DFT-r2SCAN predicts that Ca3InP3 (Pnma) has a rms displacement at 298 K (Ca, a) of 0.102 Å, a rms displacement at 298 K (Ca, b) of 0.099 Å, a rms displacement at 298 K (Ca, c) of 0.108 Å, a rms displacement at 298 K (In, a) of 0.097 Å, a rms displacement at 298 K (In, b) of 0.087 Å and a rms displacement at 298 K (In, c) of 0.094 Å.

r2SCAN+rVV10 gives K2Ac2US6 (C2/m) a net magnetic moment of 0.18 μB per atom.

DFT-r2SCAN gives La3MgPt2AuIn2 (Amm2) a width of hyperbolic range of 0.00 eV and a mean interband ε2 from 800 to 2500 nm of 33.

r2SCAN+SOC predicts that n-type carriers in La2NSeF (C2/m) has a Seebeck coefficient at 900 K (doping 1e+18 per cm³) of -716 μV/K, a Seebeck coefficient at 900 K (doping 1e+19 per cm³) of -518 μV/K, a Seebeck coefficient at 900 K (doping 1e+20 per cm³) of -322 μV/K and a Seebeck coefficient at 900 K (doping 1e+21 per cm³) of -139 μV/K.

optB88-vdW gives Pb3O4 (red lead) (Pbam) (uniaxial strain ∥ [100]: +1%) a volume of 17.8 Å³ per atom. In the lab, unstrained Pb3O4 (P42/mbc) shows a volume of 18.20 Å³/atom (293 K, diffraction).

DFT-r2SCAN predicts that KNaGdNbO5 (P4/nmm) has a site moments (Gd) of 6.90 μB.

r2SCAN+rVV10 predicts that Cu(111) on ZnO(10−10) (wurtzite structure) (remark: this method failed a lab check: a work of adhesion's change between two substrates) has a work of separation of 1.60 J/m², a work of adhesion (at most twice the metal's surface energy) of 1.60 J/m² and a contact angle of 98 degrees.

optB88-vdW predicts that ICl (iodine monochloride) (Cmcm) (remark: doubtful: it relaxed to a cell whose proportions differ from the given one's by over 8%) has a volume of 34.9 Å³ per atom. Experiment gives ICl (P21/c) a volume of 35.72 Å³/atom (diffraction).

DFT-r2SCAN gives LiMg2Ag (Fm-3m) a mean interband ε2 from 800 to 2500 nm of 12.

DFT-r2SCAN predicts that Pd4Cu3Zn2 (P-3m1) has a resistivity times mean free path along worst axis of 11.0 ×10⁻¹⁶ Ω m².

SG4 gives Ag2HgGeTe4 (I-4) (-1.5% biaxial strain in the (001) plane) a lowest optical phonon at the zone centre (negative if imaginary) of 19.16 cm⁻¹.

DFT-r2SCAN predicts that CaMg2Rh (Pnma) has a bulk modulus of 57 GPa.

DFT-r2SCAN predicts that SrZrN2 (R-3m) has a net magnetic moment of 0.00 μB per atom.

DFT-r2SCAN gives Ti4AuC3 (P63/mmc) a resistivity times mean free path along worst axis of 19.0 ×10⁻¹⁶ Ω m².

DFT-PBEsol predicts that ordered AlAs0.5Sb0.5 (R3m) has a lowest optical phonon at the zone centre (negative if imaginary) of 56.21 cm⁻¹, a mean lattice thermal conductivity at 300 K of 33.89 W/(m K), a lattice thermal conductivity across the c axis at 300 K of 36.95 W/(m K), a lattice thermal conductivity along the c axis at 300 K of 27.75 W/(m K) and a mean lattice thermal conductivity at 300 K with a single isotope of each element of 34.41 W/(m K).

DFT-r2SCAN gives Mg4ZrAu5 (P4/mmm) a nearest neighbours (Mg–Au) of 2.83 Å and a nearest neighbours (Zr–Au) of 2.96 Å.